Calculated properties

Within DFT-r2SCAN, CrB-type YGe is found to have a density of 5.906 g/cm³, a mean distance to the nearest neighbour of 2.829 Å, a lattice constant a of 4.278 Å, a lattice constant b of 10.73 Å, a lattice constant c of 3.958 Å and a mean distance from Ge to its 2 nearest neighbours of 2.687 Å. Experiment gives it a = 4.262, b = 10.694, c = 3.941 Å (powder, diffraction, on the paper's own axes).

Within DFT-r2SCAN, hexagonal Y3Sc3IrTe2 in P-62m is found to have a density of 6.37 g/cm³.

Within DFT-r2SCAN, tetragonal Fe3Ni in P4/mmm (remark: elastically unstable) is found to have a density of 8.10 g/cm³.

Within DFT-r2SCAN, amorphous Ti70B30 (remark: a learned potential made the glass) is found to have a density of 4.477 g/cm³, a mean coordination of 11.583, a mean bond length of 2.659 Å and a formation energy of -0.277 eV/atom.

Within DFT-r2SCAN, orthorhombic NaTcO(AsO4) in Pnma is found to have a density of 4.52 g/cm³, an energy above competing phases of 51 meV/atom and a cohesive energy of 4.67 eV/atom.

Within r²SCAN+rVV10, a-Si33.9Al4.2O37.8N24.2 (remark: a learned potential made the glass) is found to have a density of 2.725 g/cm³, a Young's modulus of 147 GPa, a mean coordination of the cations of 3.99, a mean bond length of 1.692 Å and a formation energy of -2.14 eV/atom.

Within DFT-r2SCAN, orthorhombic Ba2Rh3Sn5 in Ibam is found to have a density of 8.00 g/cm³, an energy above competing phases of 36 meV/atom, a cohesive energy of 4.29 eV/atom and a states at Fermi level of 0.56 per eV per atom.

hexagonal CrWS4 in P-6m2 was studied in r²SCAN+rVV10, where its density equals 5.72 g/cm³, its energy above competing phases equals 91 meV/atom, its cohesive energy equals 4.88 eV/atom and its states at Fermi level equals 0.10 per eV per atom.

Within r²SCAN+rVV10, a-Si19.2B17.7O59.3N3.8 (remark: a learned potential made the glass) is found to have a density of 2.118 g/cm³, a Young's modulus of 46.680 GPa, a mean coordination of the cations of 3.489, a mean bond length of 1.524 Å and a formation energy of -2.646 eV/atom.

trigonal BiSbS in P3m1 was studied in r²SCAN+rVV10, where its density equals 6.93 g/cm³, its energy above competing phases equals 43 meV/atom, its cohesive energy equals 3.02 eV/atom and its states at Fermi level equals 0.03 per eV per atom.

Within DFT-r2SCAN, alpha-quartz SiO2 in P3_121 is found to have a density of 2.64 g/cm³ and a cohesive energy of 6.47 eV/atom. Measurements on SiO2 (P3121) find a density of 2.65 g/cm³ (β-quartz (low-temperature, trigonal), 298 K) and a cohesive energy of 1851 kJ/mol (quartz, 0 K).

tetragonal HfZr2Pd3Pt6 in P4/mmm was studied in DFT-r2SCAN, where its density equals 15.87 g/cm³, its energy above competing phases equals 1 meV/atom and its states at Fermi level equals 0.12 per eV per atom.

cubic PtZnP6 in Pn-3 was studied in DFT-HSE06, where its density equals 5.34 g/cm³ and its energy above competing phases equals 164 meV/atom.

orthorhombic Sr3NiZn2 in Pnma was studied in DFT-r2SCAN, where its density equals 4.25 g/cm³, its energy above competing phases equals 28 meV/atom, its cohesive energy equals 2.30 eV/atom and its states at Fermi level equals 0.54 per eV per atom.

tetragonal W3Si4As2 in I4/mmm was studied in r²SCAN+rVV10, where its density equals 9.83 g/cm³, its energy above competing phases equals 138 meV/atom, its cohesive energy equals 5.74 eV/atom and its states at Fermi level equals 0.78 per eV per atom.

a-SbTeSe (atomic ratio Sb:Te:Se = 5:8:87) was studied in r²SCAN+rVV10 (remark: a learned potential made the glass), where its density equals 4.50 g/cm³.